Computed values

Compound  Symmetry  System  Method  Computed bandgap energy [eV]  observed
ordered Mg0.75Cd0.25Te  Pmn21  -  HSE06  2.83  Mg0.75Cd0.25Te (alloy, F-43m): band gap = 2.8 eV (film)
NaHS  I4/m  +1.2% biaxial strain in the (001) plane  HSE06  3.86  -
MnRhNiGa  Pmmm  -  PBEsol  0.00  -
VNbO5  P4/nmm  +1.5% strain applied along the [100] axis  r2SCAN+D3(BJ)  1.63  -
LaAsSe  I4/mmm  -  HSE06  0.00  -
Cs2Li2NiPdSe4  Pmm2  -  PBEsol  0.37  -
AgCd2InS4  Cm  -  HSE06  1.26  -
LiInTi2O6  Pmc21  -  HSE06  4.78  -
TlSbTeO6  P312  -  MN15-L  2.69  -
ScPtPdZn  I-4m2  -  WC  0.00  -
MnFePt2Ni8  C2/m  -  HISS  0.00  -
RbVO3  Pbcm  -  GW (G0W0@r2SCAN)  5.64  band gap = 3.1 eV (powder, 295 K, diffuse reflectance)